First-principles data

HgCuAgGeS4 (101) in I-4, half a plane of Hg termination above S / r2SCAN meta-GGA / mean surface excess energy per unit area 0.37 J/m2 / mean direction-averaged surface stress (tensile positive) -0.2 N/m
SnCu4Mg in F-43m / r2SCAN meta-GGA / E_form -0.1 eV per atom
rhombohedral BFO / vdW-DF3-opt2, Reuss's bound, as under hydrostatic pressure / bulk modulus B0 108 GPa; vs experiment: bulk modulus 100 GPa (powder, synchrotron XRD in a diamond anvil cell at room temperature)
PtSeS in P3m1 / r2SCAN+rVV10 and r2SCAN / largest squared electromechanical coupling factor for thickness-shear vibration 5.6 % / largest effective transverse piezoelectric coefficient of a clamped film 0.43 C m⁻² / maximum energy harvesting figure of merit 1.4 GPa
hexagonal ZIS (0001) in P-3m1 / r2SCAN+rVV10 / specific surface energy 0.1 J/m2
PtNiSi2 in P21/m / PBEsol with spin–orbit coupling / superconducting transition temperature for μ* = 0.10 0.73 K / superconducting transition temperature for μ* = 0.16 0.00 K
Fe5O7 in Cm / r2SCAN+U (remark: has imaginary modes) / min. phonon freq. (imag. as negative) -36 cm-1 / frequency of the highest phonon mode 683 cm-1 / highest zone-centre LO frequency 675 cm-1
PaFe2Al in Fm-3m / r2SCAN meta-GGA / largest local moment 2.48 Bohr magnetons / μ_0M_s 0.71 T / magnitude of the spin polarization at the Fermi level 26 % / energy by which FM order is favored over the best competing order 27 meV per magnetic atom
Ni14TaTi in P4/mmm / r2SCAN meta-GGA / average Bader charge of Ti 1.47 e / average Bader charge of Ta 1.33 e / average Bader charge of Ni -0.20 e
BeTe (110) (F-43m)/CdGeAs2 (100) (I-42d) junction / r2SCAN+rVV10 with HSE06 band edges / valence band lineup (BeTe measured from CdGeAs2) -0.557 eV / conduction band lineup (BeTe measured from CdGeAs2) 1.37 eV
VBeCsO4 in Pnma / r2SCAN shifted to the HSE06 gap / direct absorption edge (α = 1 μm⁻¹) 4.87 eV / calculated blueshift of the absorption onset from the bandgap 0.03 eV / direct absorption edge (α = 10 μm⁻¹) 5.10 eV / 589 nm absorption coefficient due to k-conserving transitions 0.00 per μm / η_max of an ideal 0.5 μm thick solar cell (direct transitions only) 0.0 %
Ba2Sr2AsBiO in Imm2 / r2SCAN meta-GGA / E_form -1.8 eV per atom
RhScSi in Pnma / r2SCAN meta-GGA / optical absorption per unit volume of a small spherical particle in water between 400 and 700 nm 14 μm²/μm³ / optical absorption per unit volume of a small spherical particle in water between 700 and 1350 nm 5.5 μm²/μm³
HoTeO3Cl in Pnma / r2SCAN meta-GGA / root-mean-square displacement of Ho along one axis at 298 K 0.089 Å / root-mean-square displacement of Te along one axis at 298 K 0.099 Å / root-mean-square displacement of Cl along one axis at 298 K 0.151 Å / root-mean-square displacement of O along one axis at 298 K 0.124 Å
Cr2TlTe4 in R-3m / r2SCAN+rVV10 / mean atomic volume 27 Å^3/atom
TlCs4I3Cl2 in P1 / DFT (PBEsol) (remark: doubtful) / CBM effective mass 1.25 mₑ
LiVTe2 in P63/mmc / DFT (PBEsol) / minimum optical phonon frequency ω_min at the Γ point (imaginary modes negative) 35.71 cm-1
IrMnSc in Imma / r2SCAN meta-GGA (remark: doubtful: it includes the strain energy of another functional's geometry) / E_form -0.7 eV per atom
CdSn2S3 in Imm2 / r2SCAN+rVV10 / E_form -0.5 eV per atom
Ag8Pd3 in C2/m / r2SCAN meta-GGA / Re εr at 633 nm wavelength -7.3 / ε2 at 633 nm 11
Mg2Sb in I4/mmm / r2SCAN meta-GGA / interband ε2 at 0.5 eV 0.52 / interband ε2 at 0.75 eV 1.0 / interband ε2 at 1 eV 2.3 / interband ε2 at 1.25 eV 12 / interband ε2 at 1.5 eV 17 / interband ε2 at 2 eV 21
GaAuV4N2 in P-6m2 / r2SCAN meta-GGA / mean atomic volume 12 Å^3/atom
RbLi2CeBr6 in R-3 / r2SCAN+U / magnetic moment at the Ce site 1.01 Bohr magnetons
C4H9CuNO3 in P21/c / r2SCAN+rVV10 shifted to the HSE06 gap / static refractive index n(0) 1.64 / electronic contribution to the dielectric constant 2.70 / refractive index n (λ = 589 nm) 1.66 / birefringence in the long-wavelength limit 0.044 / refractive-index anisotropy at 589 nm 0.049 / Abbe's number 38